Simulation summary

| compound | space group | system | theory | result | experiment |
|---|---|---|---|---|---|
| Ni5Pt | #189 | - | r2SCAN | magnetisation 0.70 T; spin polarisation at Fermi level -79 % | - |
| Ta2Te3Se | #187 | - | r²SCAN+rVV10 | volume 26 Å³/atom | - |
| ZrVAl6 | #123 | - | r2SCAN | mean Bader charge (Zr) 0.79 e; mean Bader charge (V) 0.07 e; mean Bader charge (Al) -0.14 e | - |
| Mg3InSn4 | #123 | - | r2SCAN | field gradient Vzz (In) 1.71 ×10²¹ V/m²; field gradient's asymmetry (In) 0.00; quadrupole coupling size (In) 32.0 MHz; highest NQR line (In) 5.33 MHz; field gradient Vzz (Sn) -7.97 ×10²¹ V/m²; field gradient's asymmetry (Sn) 0.46 | - |
| ZnV2O6 (zinc metavanadate) | #2 | at 600 K | r2SCAN | cubic forces at classical thermal displacements percent of harmonic 21; four phonon percent of heat carrying phonons scattering 16; tunnelling percent of conductivity 41 | - |
| C40 TiSi2 | P6222 | -1% biaxial strain in the (10-10) plane | PET-MAD-S 1.6 (machine-learned potential) | energy relative to the unstrained cell 3.054 meV/atom; mean in-plane stress, positive in tension -3.604 GPa | - |
| Mg4SnSe6 | #9 | - | r²SCAN+rVV10 | field gradient Vzz (Sn) -6.82 ×10²¹ V/m²; field gradient's asymmetry (Sn) 0.97 | - |
| K2GaSbBr6 | #146 | - | r²SCAN+rVV10 | formation energy -1.2 eV/atom | - |
| Rh6InGa5 | Cmmm | - | r2SCAN | reflectance (450 nm) 47 %; reflectance (550 nm) 47 %; reflectance (633 nm) 43 %; reflectance (650 nm) 43 % | - |
| Mg2Ni3Si | #194 | - | r2SCAN | absorption of a small sphere in water (400 to 700 nm) 20 μm²/μm³; absorption of a small sphere in water (700 to 1350 nm) 4.6 μm²/μm³ | - |
| Ba4Bi3 | I-43d | - | r²SCAN+rVV10 | interband ε2 (0.5 eV) 21; interband ε2 (0.75 eV) 13; interband ε2 (1 eV) 5.5; interband ε2 (1.25 eV) 1.9; interband ε2 (1.5 eV) 0.53; interband ε2 (2 eV) 10 | - |
| Sc2Fe3Si5 | Ibam | - | r2SCAN | computed band gap 0.0 eV | Sc2Fe3Si5 (P4/mnc): band gap 0 eV (a metal, no gap) |
| Mg2Hf2Pt3 | #166 | - | r2SCAN | states at Fermi level with spin-orbit coupling 0.31 per eV per atom; cohesive energy with spin-orbit coupling 5.37 eV/atom | - |
| MnNiIr2 | I-4m2 | - | r2SCAN | field gradient's asymmetry (Mn) 0.00; field gradient Vzz (Ni) -0.10 ×10²¹ V/m²; field gradient's asymmetry (Ni) 0.00 | - |
| Ga5P3Te2S | #25 | at 300 K | r2SCAN | cubic forces at classical thermal displacements percent of harmonic 16; four phonon percent of heat carrying phonons scattering 10; tunnelling percent of conductivity 1 | - |
| LaFeSi | #129 | no spin | r2SCAN | density 6.13 g/cm³; cohesive energy 4.85 eV/atom; states at Fermi level 0.987 per eV per atom | - |
| SrZn2Ti2O7 | #44 | at 300 K | r2SCAN | frequency below which heat is carried (50%) 61 cm-1; frequency below which heat is carried (90%) 210 cm-1 | - |
| Ca2WTiO6 | #12 | - | PET-OMat-S (machine-learned potential) | volume 12 Å³/atom | - |
| Sr2TiO4 | P21/c | - | r2SCAN | elastic constant (C11) 138 GPa; elastic constant (C12) 44.6 GPa; elastic constant (C13) 58.7 GPa; elastic constant (C22) 175 GPa; elastic constant (C23) 53.8 GPa; elastic constant (C33) 141 GPa | - |
| Na2VSiO4(CO3) | P21/m | - | HSE06 | computed least direct gap 3.03 eV | - |
| Sr2Cu3NiAs4 | #115 | V_As^{×} (site 2 of 3), 30-atom cell | HSE06 | density of states within about 0.4 eV of the Fermi level 0.355 states/eV per atom | - |
| ZnAl2O4(110) [Fd-3m]/BP(110) [F-43m] stack | - | - | r²SCAN+rVV10 with HSE06 band edges | valence offset (film less substrate) -2.90 eV; conduction offset (film less substrate) 1.18 eV | - |
| AlICl6 | #4 | - | HSE06 | computed band gap 3.4 eV | - |
| orthorhombic nickel germanide | - | - | PBEsol | volume 13 Å³/atom | volume 13.40 Å³/atom (diffraction) |